DFT results

Q: What does r2SCAN give for hexagonal ZnZr3C2 (P63/mmc)?
A: The resistivity times mean free path along worst axis is 50.7 ×10⁻¹⁶ Ω m².

Task: estimate the PBEsol result for orthorhombic TaSn2ScO6 (Amm2) (remark: without LO-TO splitting).
Answer: top optical phonon 737 cm-1

Q: What does r2SCAN give for tetragonal Sn3Mg4Sr (P4/mmm)?
A: The states at the Fermi level is 0.11 per eV per atom.

Q: What does r2SCAN give for Ba2Sr13 (P-1)?
A: The electrons per atom (filled shells, Ba 5p) is 6.0 and the band centre from the Fermi level (filled shells, Ba 5p) is -14.60 eV.

Task: estimate the r2SCAN+rVV10 result for rhombohedral CdRb4Br6 (R-3c).
Answer: energy above hull 0.0 meV/atom, cohesive energy 2.99 eV/atom and density 3.98 g/cm³

Task: estimate the AM05 result for orthorhombic GaZnTiMg (Pmmm).
Answer: energy of formation -0.3 eV/atom

Task: estimate the r2SCAN result for orthorhombic Pt6NiV2 (Fmmm).
Answer: states at Fermi level with spin-orbit coupling 0.66 per eV per atom and cohesive energy with spin-orbit coupling 5.42 eV/atom

Q: What does r2SCAN give for tetragonal AuMn2(101) (I4/mmm) (top layer Mn, then Au)?
A: The tensile surface stress averaged over directions is 1.2 N/m.

Task: estimate the r2SCAN+rVV10 result for orthorhombic Ag2ZrFr2Po4 (C222).
Answer: field gradient Vzz (Fr) -8.78 ×10²¹ V/m², field gradient's asymmetry (Fr) 0.24, field gradient Vzz (Zr) -0.34 ×10²¹ V/m², field gradient's asymmetry (Zr) 0.45, quadrupole coupling size (Zr) 1.45 MHz and highest NQR line (Zr) 0.418 MHz

Q: What does r2SCAN give for tetragonal Sn2Si3C4Ge (I-4m2)?
A: The lattice constant a is 3.413 Å, the lattice constant c is 24.66 Å, the density is 5.115 g/cm³ and the mean distance to the nearest neighbour is 2.040 Å.

Q: What does rMS-RPBEl give for orthorhombic SnTl3Ag2Zr2 (Fmmm) (remark: doubtful: it includes the strain energy of another functional's geometry)?
A: The energy of formation is -0.2 eV/atom.

Q: What does HISS give for rhombohedral CuPtBa2 (R3m) (remark: doubtful)?
A: The mean Fermi velocity is 4.292 10⁵ m/s.

Task: estimate the PET-MAD-S 1.6 (machine-learned potential) result for triclinic BeMgCsI5 (P1).
Answer: volume 42 Å³/atom

Q: What does EAM (force field) give for rhombohedral Mo6Ta(11-20) (R-3) (5.9 Å thin film)?
A: The surface energy is 2.4 J/m2.

Q: What does r2SCAN+rVV10 give for Y6Bi3Sb2Te (C2/m)?
A: The electrons per atom (filled shells, Y 4d) is 2.0, the electrons per atom (filled shells, Bi 6s) is 1.6, the band centre from the Fermi level (filled shells, Bi 6s) is -11.23 eV, the electrons per atom (filled shells, Bi 6p) is 3.9, the band centre from the Fermi level (filled shells, Bi 6p) is -2.64 eV and the electrons per atom (filled shells, Sb 5s) is 1.5.

Q: What does r2SCAN give for tetragonal GaRh3Mg2 (P4/mmm)?
A: The volume is 14 Å³/atom.

As measured, ZnS (P63mc) has a shear modulus of 33.3 GPa (single crystal), a Young's modulus of 87.3 GPa (single crystal), a Poisson's ratio of 0.31 (single crystal), a C11 of 131.2 GPa, a C12 of 59 GPa (single crystal, ultrasonic) and a C13 of 50.9 GPa.
Task: estimate the r2SCAN result for 2H-zinc sulfide.
Answer: isotropic shear modulus 35.3 GPa, isotropic Young's modulus 92.0 GPa, isotropic Poisson's ratio 0.304, elastic constant C11 128 GPa, elastic constant C12 58.8 GPa and elastic constant C13 44.8 GPa

Q: What does r2SCAN+rVV10 give for Cs2RbLaCl6 (C2/m)?
A: The distance to the next valence band is 0.00 eV.

Q: What does r2SCAN give for Zr4Pd5In (P4/mmm) (-1% uniaxial strain along [110])?
A: The lattice constant a is 3.337 Å, the lattice constant c is 16.58 Å, the density is 9.100 g/cm³, the mean distance to the nearest neighbour is 2.851 Å, the shortest distance from Zr to its first shell of neighbours is 2.809 Å and the longest distance from Zr to its first shell of neighbours is 3.362 Å.

Q: What does r2SCAN give for orthorhombic AlCdSbS(100) (Pna21)?
A: The surface energy is 0.4 J/m2.

Task: estimate the r2SCAN result for orthorhombic Ga2SiF6 (Pnnm).
Answer: shear modulus 5.8 GPa, Young's modulus 15.4 GPa, Poisson ratio 0.32, density 3.05 g/cm³, hydrostatic bulk modulus 13.1 GPa and universal anisotropy index 1.2

Task: estimate the PET-OMAD-S+D3(BJ) (machine-learned potential) result for a 2D sheet of monoclinic ScSbSe3 (P21/m) (1-layer slab).
Answer: cleavage energy 0.6 J/m2

Q: What does r2SCAN give for rhombohedral IrKSe2 (R3m)?
A: The energy of formation is -0.8 eV/atom.

Task: estimate the r2SCAN+rVV10 shifted to the HSE06 gap result for K2TeI4Cl2 (C2/m).
Answer: calculated onset above band gap 0.38 eV, onset of direct absorption at 10 per μm 2.52 eV, direct absorption at 589 nm 0.00 per μm and efficiency of an ideal solar cell 0.5 μm thick by direct absorption 11.8 %